First-principles data

compound & symmetry & system & experiment & functional & remark & result \\
\hline
cristobalite-type BAsO$_{4}$ & - & - & - & r2SCAN & - & E$_{form}$ -1.85 eV atom⁻¹ \\
(10$\bar{1}$0) beta-Sn$_{5}$Ti$_{6}$ surface & - & - & - & r2SCAN+rVV10 & - & E$_{surf}$ 1.68 J/m2 \\
rhombohedral CuLu$_{2}$Se$_{3}$Cl & R3m, No. 160 & - & - & r2SCAN+rVV10 & - & density ρ 6.82 g/cm^3; cohesive energy E$_{c}$ 4.95 eV atom⁻¹ \\
trigonal MgCa$_{2}$BaSi$_{2}$O$_{8}$ & P$\bar{3}$, No. 147 & - & - & HSE06 & - & magnetic moment 0.00 μB per atom \\
orthorhombic VCdLiO$_{4}$ & Cmcm, No. 63 & - & - & r2SCAN & - & volume per atom 12.3 Å^3/atom \\
β-Li$_{3}$N & - & uniaxially strained by -1.5% along [1$\bar{1}$00] & unstrained Li3N (P6/mmm): density = 1.27 g/cm³; unstrained Li3N (P63/mmc): a = 3.552, c = 6.31 Å (experimental value quoted from Beister et al. 1988) & PBEsol & - & unit-cell edge length a 3.489 Å; lattice parameter c 6.274 Å; density ρ 1.731 g/cm^3; mean NN distance 2.031 Å; distance from nitrogen to the closest atom in its first coordination shell 2.010 Å; distance from nitrogen to the furthest atom in its first coordination sphere 2.319 Å \\
tetragonal Bi$_{2}$NaRb & P4/mmm, No. 123 & - & - & r2SCAN+rVV10, for the best-conducting or the mean polarisation & - & lowest plasmon energy ħω_p (highest-conductivity or averaged polarization) 3.61 eV \\
tetragonal Li$_{2}$CN$_{2}$ & I4/mmm, No. 139 & - & - & r2SCAN & - & average electron effective mass 0.73 m₀ \\
SnBiSbTe4 & - & sheet & - & PBE+D3 & doubtful & ionisation energy 4.87 eV \\
MgNiPtO4 & Imma & - & - & HSE06 & - & theoretical smallest direct gap 3.85 eV; density ρ 7.42 g/cm^3 \\
tetragonal Ta$_{2}$SrK$_{2}$O$_{7}$ & I4/mmm, No. 139 & - & - & r2SCAN & - & high-frequency dielectric constant 3.84; minimum optical phonon frequency at q = 0 67 cm⁻¹; highest Γ-point phonon frequency including LO–TO splitting 821 cm⁻¹; wavenumber of the lowest infrared-active vibration 100 cm⁻¹; static birefringence 4.27 \\
Sc2TcBe & Fm-3m & - & - & linear response in PBEsol & - & electron-phonon coupling constant λ 0.58 \\